Crystal & Space group & Theory & Volume [Å³/atom] & expt. \\
\hline
rocksalt scandium monoselenide & Fm-3m & PBEsol & 19.7 & volume 20.09 Å³/atom (diffraction) \\
GaCr3MoSe8 & Cm & PBE & 20.4 & - \\
ferric molybdate & Imm2 & r2SCAN+U & 25.0 & - \\
potassium tribromide & Pa-3 & r2SCAN+rVV10 & 33.3 & - \\